Zn2PH2CO7 (P21/c, 52 atoms per cell, 293 K, diffraction) | experimental | cell volume 528.9 Å³
GdI2 (P63/mmc, Z = 2, x-ray powder diffraction) | experimental | cell volume 216.6 Å³
CeMnSi2 (Cmcm, Z = 4, diffraction) | experimental | cell volume 289 Å³
ScIn3 (Pm-3m, Z = 1, diffraction) | experimental | cell volume 88.72 Å³
FeSi2 (α, P4/mmm, Z = 1) | experimental | cell volume 36.83 Å³
YTl5Co2N12O24 (Pn-3, 88 atoms per cell, diffraction) | experimental | cell volume 1191 Å³
MgCo2O4 (spinel, Fd-3m, 56 atoms per cell) | experimental | cell volume 533.4 Å³
CsDyZnS3 (Cmcm, 24 atoms per cell) | experimental | cell volume 648.1 Å³
CuH4I2O8 (P21/c, 30 atoms per cell, diffraction) | experimental | cell volume 351.8 Å³
Ca3Cr2(SiO4)3 (garnet, Ia-3d, Z = 8) | experimental | cell volume 1750 Å³
Ga3B4Pt9 (P-62c, 32 atoms per cell, diffraction) | experimental | cell volume 422.7 Å³
SrLa2Al2O7 (Sr3Ti2O7 type, I4/mmm, 24 atoms per cell, powder) | experimental | cell volume 288.2 Å³
CaSnP6H12O12 (R-3, hexagonal axes, 96 atoms per cell, 100 K, diffraction) | experimental | cell volume 1202 Å³
RbTaGe3O9 (P-6c2, Z = 2, diffraction) | experimental | cell volume 434.3 Å³
MnFeH4O2F5 (Imma, Z = 4, diffraction) | experimental | cell volume 530.7 Å³
InAl11O17 (beta alumina, P63/mmc, 58 atoms per cell, ideal formula; beta alumina normally has excess cation) | experimental | cell volume 621.7 Å³
ThNiSn (F-43m, 12 atoms per cell, diffraction) | experimental | cell volume 280.2 Å³
MnBi (NiAs type, P63/mmc, Z = 2) | experimental | cell volume 98.6 Å³
Gd2O3 (Ia-3, Z = 16, 293 K, diffraction) | experimental | cell volume 1264 Å³
La2CuO4 (tetragonal I4/mmm, I4/mmm, Z = 2, single crystal, 528 K, X-ray four-circle diffraction) | experimental | cell volume 192.1 Å³
NaReO4 (I41/a, Z = 4, 295 K, neutron powder diffraction) | experimental | cell volume 338.9 Å³
TiTe (P63/mmc, 4 atoms per cell, diffraction) | experimental | cell volume 81.85 Å³
La16Al13 (hexagonal La16Al13 type, P-62m, Z = 1, Guinier powder XRD) | experimental | cell volume 817.7 Å³
SmCoO3 (orthorhombic perovskite, Pnma, 20 atoms per cell, 300 K, Pbnm setting, powder X-ray diffraction) | experimental | cell volume 212.4 Å³
Yb2O3 (cubic, Ia-3, 80 atoms per cell) | experimental | cell volume 1128 Å³
NiTe2 (melonite, P-3m1, Z = 1) | experimental | cell volume 67.32 Å³
LiC (Immm, Z = 4, diffraction) | experimental | cell volume 95.88 Å³
CdIn2Te4 (defect chalcopyrite, I-4, 14 atoms per cell, 298 K) | experimental | cell volume 477.8 Å³
SbCl5 (hexagonal, P63/mmc, Z = 2) | experimental | cell volume 389.2 Å³
LiMgSnPt (F-43m, 16 atoms per cell, diffraction) | experimental | cell volume 261.8 Å³
NdCuSb2 (P4/nmm, Z = 2, diffraction) | experimental | cell volume 185.2 Å³
ErH2ClO2 (P21/m, 12 atoms per cell, 140 K, diffraction) | experimental | cell volume 143.1 Å³